First-principles data

With PBEsol, we obtain for Ga<sub>2</sub>AlNSb<sub>2</sub> (space group P3m1, no. 156) a formation enthalpy of 0.14 eV/atom. Calculations on Ta<sub>3</sub>V<sub>2</sub>Ge<sub>3</sub> (space group P6<sub>3</sub>/mcm, no. 193) with r2SCAN yield a formation enthalpy of -0.43 eV/atom. Calculations on C<sub>5</sub>H<sub>13</sub>NO (space group P2<sub>1</sub>2<sub>1</sub>2<sub>1</sub>, no. 19) with r²SCAN+rVV10 yield a formation enthalpy of -0.28 eV/atom. Calculations on La<sub>2</sub>Rh<sub>2</sub>Ag (space group P2/m, no. 10) with r²SCAN+SOC (remark: doubtful: it includes the strain energy of another functional's geometry) yield a formation enthalpy of -0.61 eV/atom. Calculations on the rubidium potassium copper antimonide RbK4CuSb2 (space group R-3m, rhombohedral) with PBEsol yield a formation enthalpy of -0.35 eV/atom. With r2SCAN, we obtain for CaTi<sub>5</sub>Ag (space group C2/m, no. 12) a formation enthalpy of -0.02 eV/atom. Calculations on AgNaCdSiS<sub>4</sub> (space group I-4, no. 82) with PBEsol yield a formation enthalpy of -0.68 eV/atom. With PBEsol, we obtain for Ag2InSeS2 (space group Cc) a formation enthalpy of -0.24 eV/atom. Calculations on Na2MgSn2Se6 (space group C2/m) with r²SCAN+rVV10 yield a formation enthalpy of -0.91 eV/atom. With PET-OMAD-S (machine-learned potential), we obtain for HgPbS<sub>2</sub> (space group P-4m2, no. 115) a formation enthalpy of -0.23 eV/atom. Calculations on BaPbCl4 (space group P4/mmm) with SCAN yield a formation enthalpy of -2.12 eV/atom. Calculations on Ni2CuIn (space group P4/mmm) with TPSS (remark: doubtful: it includes the strain energy of another functional's geometry) yield a formation enthalpy of -0.08 eV/atom. With r2SCAN, we obtain for Ti6Ga2P (space group P-62m) a formation enthalpy of -0.71 eV/atom. Calculations on V3Rh (space group Immm) with r2SCAN yield a formation enthalpy of -0.29 eV/atom. Calculations on LaPt<sub>3</sub>Cu<sub>2</sub> (space group P6/mmm, no. 191) with r2SCAN yield a formation enthalpy of -0.75 eV/atom. With PBEsol, we obtain for ordered Sn<sub>0.25</sub>Ge<sub>0.75</sub>Te (space group Pmmm, no. 47) a formation enthalpy of -0.12 eV/atom. With r²SCAN+rVV10, we obtain for K<sub>3</sub>USb<sub>2</sub>Se<sub>6</sub> (space group C2/m, no. 12) a formation enthalpy of -1.07 eV/atom. Calculations on W<sub>2</sub>FePt (space group P4/mmm, no. 123) with r2SCAN yield a formation enthalpy of 0.02 eV/atom. Calculations on C9H18N2O3S (space group P-1) with r²SCAN+rVV10 yield a formation enthalpy of -0.31 eV/atom. Calculations on Pd<sub>5</sub>Se<sub>8</sub> (space group F-43m, no. 216) with r2SCAN yield a formation enthalpy of -0.30 eV/atom. With r2SCAN, we obtain for PuBrF<sub>2</sub> (space group Cmcm, no. 63) a formation enthalpy of -3.44 eV/atom. With r2SCAN, we obtain for CsCN (space group R3m, no. 160) a formation enthalpy of -0.38 eV/atom. In the lab, CsCN (Pm-3m) shows a formation enthalpy of -27 kcal/mol (298 K). Calculations on ordered CGe<sub>0.5</sub>Si<sub>2.5</sub> (space group Pmm2, no. 25) with PBEsol yield a formation enthalpy of 0.19 eV/atom. Calculations on MoAu<sub>3</sub>Ni (space group C2/c, no. 15) with PET-OMat-S (machine-learned potential) yield a formation enthalpy of 0.22 eV/atom. Calculations on Ta<sub>2</sub>HfC<sub>2</sub>Si (space group I4mm, no. 107) with HSE06 yield a formation enthalpy of -0.39 eV/atom. Calculations on KTaO<sub>3</sub> (space group R-3, no. 148) with revTPSS (remark: doubtful: it includes the strain energy of another functional's geometry) yield a formation enthalpy of -2.59 eV/atom. Measurements on KTaO3 (perovskite, Pm-3m) find a formation enthalpy of -1408 kJ/mol (powder, calorimetry). With r²SCAN+U, we obtain for the cesium sodium plutonium bromide Cs2NaPuBr5 (space group Cmc21, orthorhombic) a formation enthalpy of -1.93 eV/atom. Calculations on CaGa<sub>2</sub>Al (space group Pnma, no. 62) with BEEF-vdW (remark: doubtful: it includes the strain energy of another functional's geometry) yield a formation enthalpy of -0.36 eV/atom. Calculations on Mn<sub>2</sub>As (space group Pm, no. 6) with r2SCAN yield a formation enthalpy of -0.32 eV/atom. Calculations on YFeO<sub>3</sub> (space group C2/m, no. 12) with r²SCAN+U yield a formation enthalpy of -2.75 eV/atom. With r2SCAN, we obtain for TlSr<sub>2</sub>LaO<sub>4</sub> (space group P4/mmm, no. 123) a formation enthalpy of -2.51 eV/atom. Calculations on WTe<sub>2</sub> (space group Pnma, no. 62) with LDA (remark: doubtful: it includes the strain energy of another functional's geometry) yield a formation enthalpy of -0.10 eV/atom. In experiments on WTe2 (Pmn21), the formation enthalpy is -38 kJ/mol (single crystal, 298.15 K, fluorine combustion calorimetry).